trigonal HgZnSe2 (mercury zinc selenide) (P3m1) by r²SCAN+D3(BJ) -> direction-averaged hole mass mh (harmonic mean) 0.123 m_0
scheelite strontium tungstate (I41/a) by DFT-r2SCAN -> ω_max(Γ) without LO-TO splitting 933 cm⁻¹, wavenumber of the most intense Raman band in the 700–1400 cm⁻¹ region 931 cm⁻¹, Raman scattering efficiency of the strongest peak in the 700–1400 cm⁻¹ range 241.8 10⁻⁹ per cm and steradian, Raman efficiency summed over all non-longitudinal modes between 700 and 1400 cm⁻¹ 287.7 10⁻⁹ per cm and steradian, integrated intensity of the strongest Raman peak between 700 and 1400 cm⁻¹ relative to the whole spectrum 37 % [observed: highest zone-centre phonon 921 cm⁻¹ (room-temperature Raman scattering)]
tetragonal intermetallic Ti2Ir2In (P4/mbm) by DFT-r2SCAN -> theoretical density 11.95 g/cm3, formation energy ΔEcp relative to the most competing phases 28 meV atom⁻¹, E_coh per atom 5.96 eV atom⁻¹, total density of states (TDOS) at EF 0.68 per eV per atom
rhombohedral MgHf4Se8 (magnesium hafnium selenide) (R-3m) by DFT-r2SCAN -> theoretical density 7.24 g/cm3, formation energy ΔEcp relative to the most competing phases 22 meV atom⁻¹, E_coh per atom 5.13 eV atom⁻¹, total density of states (TDOS) at EF 0.34 per eV per atom